Computed values

DFT (r2SCAN) predicts that HoMoO4Cl (space group C2/m, No. 12) has a volume per atom of 17 A^3/atom.
DFT (r2SCAN) gives MgZn12Ga6 (space group R-3, No. 148) a volume per atom of 16 A^3/atom.
DFT (r2SCAN) gives ZrMoO5 (space group C2/c) a volume per atom of 16 A^3/atom.
DFT (r2SCAN) predicts that Ba3AlO4 (space group I4/mcm, No. 140) has a volume per atom of 19 A^3/atom.
DFT (PBEsol) gives BaPd2Al5 (space group Immm) a volume per atom of 19 A^3/atom.
DFT (r2SCAN) gives TmMnGe (space group Pnma, No. 62) a volume per atom of 19 A^3/atom. Experiment gives TmMnGe (Pnma) a volume of 18.95 Å³/atom (diffraction).
DFT (r2SCAN) gives Cd2PdF8 (space group C2/m) a volume per atom of 14 A^3/atom.
DFT (r2SCAN) gives Rb2PbU3O12 (space group R-3m, No. 166) a volume per atom of 19 A^3/atom.
r²SCAN0 gives CaH2 (space group Fm-3m) a volume per atom of 13 A^3/atom. When CaH2 (Pnma) is measured, the volume is 12.23 Å³/atom (293 K, diffraction).
DFT (r2SCAN) gives Ca2Cu3Sn (space group R-3m) a volume per atom of 19 A^3/atom.
r²SCAN+rVV10 gives C12H14CoN4O6S2 (space group P2_1/c, No. 14) a volume per atom of 11 A^3/atom.
TM predicts that MoSi2-type Cr2Al (+1.5% uniaxial strain along [001]) has a volume per atom of 12 A^3/atom.
r²SCAN+U gives CaGa2VO6 (space group C2/c, No. 15) a volume per atom of 13 A^3/atom.
DFT (r2SCAN) predicts that dysprosium oxysulfide (space group P-3m1, No. 164) has a volume per atom of 16 A^3/atom.
r²SCAN+rVV10 predicts that AgInBi2 (space group P4/mmm) has a volume per atom of 27 A^3/atom.
hybrid DFT (HSE06) gives Ca2AgCd (space group Fm-3m, No. 225) a volume per atom of 27 A^3/atom.
r²SCAN+rVV10 gives FrLiCdTe2 (space group I-4m2) a volume per atom of 34 A^3/atom.
hybrid DFT (HSE06) predicts that La2CoCuC (space group P4/mmm, No. 123) has a volume per atom of 20 A^3/atom.
DFT (r2SCAN) predicts that CaZrRh (space group P4/nmm, No. 129) has a volume per atom of 25 A^3/atom.
MACE-MPA-0 (machine-learned potential) predicts that Rh2Pt2Ni3Al7 (space group P4/mmm) has a volume per atom of 13 A^3/atom.
PBE0 gives Pb8Ge7SiF48 (space group P-1, No. 2) a volume per atom of 16 A^3/atom.
DFT (r2SCAN) predicts that Sc2Ir3Ga9 (space group Cmcm, No. 63) has a volume per atom of 16 A^3/atom.
DFT (r2SCAN) gives VCr2MnAl (space group R3m, No. 160) a volume per atom of 13 A^3/atom.
hybrid DFT (HSE06) gives HfMoSn (space group I4mm, No. 107) a volume per atom of 19 A^3/atom.
DFT (r2SCAN) gives LaFe2Co2B (space group Cmm2, No. 35) a volume per atom of 14 A^3/atom.
DFT (r2SCAN) gives potassium copper phosphate (space group Pbca, No. 61) a volume per atom of 15 A^3/atom. Experimentally, it has a volume of 14.68 Å³/atom (diffraction).
PET-MAD-S 1.6 (machine-learned potential) gives Y4Se3STe2 (space group C2, No. 5) a volume per atom of 32 A^3/atom.
DFT-LDA predicts that MgIr2Ga (space group P4/mmm, No. 123) has a volume per atom of 14 A^3/atom.
PBEsol+D4 predicts that CsRbLi2S2 (space group P4mm, No. 99) has a volume per atom of 24 A^3/atom.
DFT-LDA gives CaBi2S2O2 (space group Cm, No. 8) a volume per atom of 22 A^3/atom.
r²SCAN+rVV10 predicts that LiBa2GeH (space group P2_1/m, No. 11) has a volume per atom of 26 A^3/atom.
r²SCAN+rVV10 predicts that Tl2ThAs2O6 (space group C2/m, No. 12) has a volume per atom of 20 A^3/atom.